| composition | volume of the conventional unit cell [Å³], lab-measured |
|---|---|
| Ba2YReO6 (Fm-3m, Z = 4, 300 K, time-of-flight neutron powder diffraction) | 586.6 |
| Fe2(SO4)3 (mikasaite, R-3, hexagonal axes, 102 atoms per cell) | 1262 |
| MnV (Pm-3m, 2 atoms per cell, diffraction) | 24.39 |
| MnCr2S4 (spinel, Fd-3m, 56 atoms per cell) | 1039 |